compound  symmetry  case  measured  theory  result
SrPd3In2  P6/mmm  -  -  r2SCAN  ratio of absorption cross-section to particle volume for a small sphere suspended in water at wavelengths of 400 to 700 nm 26 μm²/μm³; ratio of absorption cross-section to particle volume for a small sphere suspended in water at wavelengths of 700 to 1350 nm 5.0 μm²/μm³
Bi3CuSn2  Imm2, No. 44  -  -  r2SCAN+rVV10  volume 34.2 Å3/atom
AuBr2K3  I4/mmm, No. 139  -  -  r2SCAN+rVV10 shifted to the HSE06 gap  refractive index perpendicular to the c axis at 589 nm 1.92; refractive index along the c axis at 589 nm 1.87
GdSi2 on Si(110), with segregated S  -  -  -  r2SCAN  interface energy per unit area 0.10 J m⁻²
Se4Sn5  P21/c, No. 14  temp. 300 K  -  r2SCAN+rVV10  frequency ω at which the normalized cumulative κL reaches 50% 21 1/cm; frequency ω at which the normalized cumulative κL reaches 90% 69 1/cm
AgAuCa2  Pmc21, No. 26  -  -  r2SCAN  bulk elastic modulus 46 GPa
BiIn2Te  R-3m, No. 166  -  -  r2SCAN  Eliashberg coupling constant λ 0.67; Σλ_ν/λ for the three lowest phonon branches (ν = 1–3) 37 %; Tc 1.8 K; superconducting Tc from anisotropic theory 1.8 K; Tc^McMillan 2.0 K; Allen–Dynes Tc 2.0 K
ClGdHI  P63mc, No. 186  -  -  r2SCAN+rVV10  max. atomic-sphere spin moment ms 6.87 μ_B; energy difference E_non-AM − EAM between the most stable non-altermagnetic and altermagnetic orders -3.0 meV per magnetic atom
PdTi4  I4/mmm, No. 139  -  -  r2SCAN  main component Vzz of the EFG tensor at Pd -10.3 ×10²¹ V/m²; electric field gradient asymmetry η at the palladium nucleus 0.18; magnitude of the Pd quadrupole coupling constant 164 MHz; maximum palladium nuclear quadrupole resonance (NQR) frequency 48.9 MHz
Ca3Ga3Zn8  Immm, No. 71  -  -  r2SCAN  distance between the nearest zinc and gallium atoms 2.56 angstrom; closest Zn–Zn contact distance 2.57 angstrom; distance between the nearest calcium and zinc atoms 3.06 angstrom
LaPt5  P6/mmm, No. 191  -  -  r2SCAN  Eliashberg coupling constant λ 0.45; Σλ_ν/λ for the three lowest phonon branches (ν = 1–3) 30 %; Tc 0.41 K; superconducting Tc from anisotropic theory 0.55 K; Tc^McMillan 0.46 K; Allen–Dynes Tc 0.47 K
CuMo5NbPt  Pmm2, No. 25  -  -  PBEsol  lowest optical phonon frequency at Γ (imaginary shown as negative) 79.20 1/cm
gamma-BiB3O6  P21/c  -  BiB3O6 (C2): bulk modulus 38 GPa (high-pressure powder XRD); BiB3O6 (C2): density 4.8969 g/cm³ (single crystal)  r2SCAN  modulus of elasticity in shear 112 GPa; Young's modulus of elasticity 267 GPa; Poisson ratio 0.19; density 6.17 g/cc; bulk modulus (K) 143 GPa; elastic anisotropy (universal index) 0.24
Au4Mg5Sn  P4/mmm, No. 123  -  -  r2SCAN  ΔEf -0.51 eV per atom
K2Hg2Bi  Immm  -  -  r2SCAN+rVV10  reflectance at 450 nm 48 %; reflectance at 550 nm 55 %; reflectance at 633 nm 50 %; reflectance at 650 nm 48 %
Al3Ba3Si2  P63/mmc, No. 194  -  -  r2SCAN  modulus of elasticity in shear 31 GPa; Young's modulus of elasticity 75 GPa